Benchmark for scheelite-type KTcO4

### Heat capacity at 300 K
| source | value | notes |
|---|---|---|
| experiment | 123.3 J/(mol K) | heat capacity, 298.15 K, low-temperature calorimetry |
| GGA-PBEsol | 121.9 J/(K mol KTcO4) | calculated |
| PET-OMAD-S (machine-learned potential) | 122.5 J/(K mol KTcO4) | calculated |

### Lattice constant a
| source | value | notes |
|---|---|---|
| experiment | 5.63 Å | scheelite |
| experiment | 5.647 Å | - |
| experiment | 5.654 Å | scheelite, X-ray diffraction |
| r²SCAN | 5.648 Å | calculated |
| GGA-PBEsol | 5.654 Å | calculated |
| GGA-PBE | 5.786 Å | calculated |

### Formation energy
| source | value | notes |
|---|---|---|
| experiment | -1022 kJ/mol, or -1.766 eV/atom | formation enthalpy, assessed cycle from measured solution and combustion enthalpies |
| experiment | -1035.1 kJ/mol, or -1.788 eV/atom | formation enthalpy, 298 K |
| GGA-PBEsol | -1.809 eV/atom | calculated |
| r²SCAN | -1.85 eV/atom | calculated |
| r²SCAN+rVV10 | -1.864 eV/atom | calculated |
| revPBE | -1.748 eV/atom | calculated |
| the RPA on formation and cohesion (on r²SCAN's orbitals) | -1.71 eV/atom | calculated |
| SevenNet-0 (machine-learned potential) | -1.736 eV/atom | calculated |
| HSE | -1.666 eV/atom | calculated |
| SevenNet-l3i5 (machine-learned potential) | -1.696 eV/atom | calculated |
| GGA-PBE | -1.763 eV/atom | calculated |

### Volume
| source | value | notes |
|---|---|---|
| experiment | 16.99 Å³/atom | diffraction |
| GGA-PBEsol | 16.78 Å³/atom | calculated |
| r²SCAN+rVV10 | 16.22 Å³/atom | calculated |
| PET-OMat-S (machine-learned potential) | 18.07 Å³/atom | calculated |
| r²SCAN | 16.83 Å³/atom | calculated |
| LDA | 15.25 Å³/atom | calculated |
| SevenNet-l3i5 (machine-learned potential) | 18.33 Å³/atom | calculated |
| revPBE | 20.04 Å³/atom | calculated |
| rSCAN | 16.58 Å³/atom | calculated |
| HSE | 17.69 Å³/atom | calculated |
| SevenNet-0 (machine-learned potential) | 18.29 Å³/atom | calculated |
| MACE-MPA-0 (machine-learned potential) | 18.81 Å³/atom | calculated |
| GGA-PBE | 18.27 Å³/atom | calculated |
| PET-OMAD-S (machine-learned potential) | 16.85 Å³/atom | calculated |

### Entropy at 300 K
| source | value | notes |
|---|---|---|
| experiment | 164.78 J/(mol K) | standard entropy, 298 K |
| experiment | 164.8 J/(mol K) | standard entropy, 298.15 K, low-temperature calorimetry |
| GGA-PBEsol | 162.2 J/(K mol KTcO4) | calculated |
| PET-OMAD-S (machine-learned potential) | 165.9 J/(K mol KTcO4) | calculated |

### Lattice constant c
| source | value | notes |
|---|---|---|
| experiment | 12.867 Å | diffraction |
| experiment | 12.91 Å | - |
| GGA-PBEsol | 12.59 Å | calculated |
| GGA-PBE | 13.1 Å | calculated |
| r²SCAN | 12.58 Å | calculated |